{"formula": "orthorhombic Ag2CsPS4", "sg": "I222", "xc": "r2SCAN+rVV10", "density [g/cc]": 4.19, "energy relative to competing phases [meV atom⁻¹]": 14, "cohesive energy [eV/atom]": 3.44}
{"formula": "monoclinic SnThTl2Te4", "sg": "C2/m", "xc": "r2SCAN+rVV10", "density [g/cc]": 7.37, "energy relative to competing phases [meV atom⁻¹]": 6, "cohesive energy [eV/atom]": 3.83}
{"formula": "ReSi", "sg": "P213", "xc": "LDA", "minimum optical phonon frequency ω_min at the Γ point (imaginary modes negative) [cm-1]": 129.9}
{"formula": "trigonal Mo2AlLiO8", "sg": "P-3m1", "xc": "r²SCAN", "density [g/cc]": 3.88, "energy relative to competing phases [meV atom⁻¹]": 40, "cohesive energy [eV/atom]": 5.65, "observed": "Mo2AlLiO8 (P-1): density 3.81 g/cm³ (single crystal, X-ray density, X-ray diffraction)"}
{"formula": "tetragonal Au2PrSi2", "sg": "I4/mmm", "xc": "PBEsol, harmonic", "upper edge of the PBEsol phonon spectrum [cm-1]": 433, "PBEsol minimum phonon frequency ω_min (negative if imaginary, otherwise set to 0) [cm-1]": 0, "minimum PBEsol ω_opt at Γ (< 0 if imaginary) [cm-1]": 64, "PBEsol gold phonon band center [cm-1]": 78, "one-dimensional root mean square displacement of gold atoms at 298 K (PBEsol) [Å]": 0.093, "one-dimensional root mean square displacement of gold atoms at 0 K (PBEsol) [Å]": 0.0354}
{"formula": "TaNb2P3", "sg": "Cm", "xc": "MACE-MPA-0+D3(BJ) (machine-learned potential)", "minimum optical phonon frequency ω_min at the Γ point (imaginary modes negative) [cm-1]": 100.4}
{"formula": "monoclinic MoW2Ge3Si3", "sg": "Cm", "case": "(0 1 0) slab, 9.3 Å film", "xc": "rev-vdW-DF2", "density of electronic states g(E) within roughly 0.2 eV on either side of the Fermi level [states/eV per atom]": 0.616}
{"formula": "Sb2OS2", "sg": "P4/nmm", "case": "sheet, 1 layer", "xc": "PBE+D3(BJ)", "cleavage energy [J/m2]": 0.65}
{"formula": "tetragonal NbMn2Ge", "sg": "I4/mmm", "xc": "r²SCAN", "enthalpy of formation [eV/atom]": -0.15}
{"formula": "monoclinic PtSnS4", "sg": "P2/m", "xc": "PBE0@PBE", "calculated direct gap E_g,dir [eV]": 2.284}
{"formula": "cubic AlP", "case": "at 1.5 GPa", "xc": "LDA", "CBM effective mass [m₀]": 0.31}
{"formula": "SrIn4", "sg": "I4/mmm", "xc": "r²SCAN", "density of electronic states g(E) within roughly 0.2 eV on either side of the Fermi level [states/eV per atom]": 0.228}
{"formula": "monoclinic B4PN3", "sg": "Cm", "xc": "PBEsol", "density [g/cc]": 3.319, "average nearest-neighbour interatomic distance [Å]": 1.626, "a-axis lattice constant [Å]": 10.21, "unit cell dimension b [Å]": 2.704, "c [Å]": 4.748, "β (conventional cell) [deg]": 117.5}
{"formula": "Ti3Pt", "sg": "Pm-3n", "xc": "r²SCAN", "volume [Å^3/atom]": 15.8, "observed": "volume 15.91 Å³/atom (diffraction)"}
{"formula": "triclinic PtIBr", "sg": "P-1", "xc": "r2SCAN+rVV10", "density [g/cc]": 7.69, "cohesive energy [eV/atom]": 3.20}
{"formula": "tetragonal Ir5Mg2B2As", "sg": "P4/mbm", "xc": "r²SCAN", "minimum plasma energy ħω_p over all directions [eV]": 2.96, "highest Drude plasma frequency along any direction [eV]": 5.85, "root-mean-square Fermi speed ⟨v_F²⟩^(1/2) [10⁵ m/s]": 5.58, "product of bulk resistivity and electron mean free path [10⁻¹⁶ Ω m²]": 17.5, "resistivity–mean free path product along the most favorable axis [10⁻¹⁶ Ω m²]": 9.2, "resistivity × electron MFP, worst axis [10⁻¹⁶ Ω m²]": 31.9}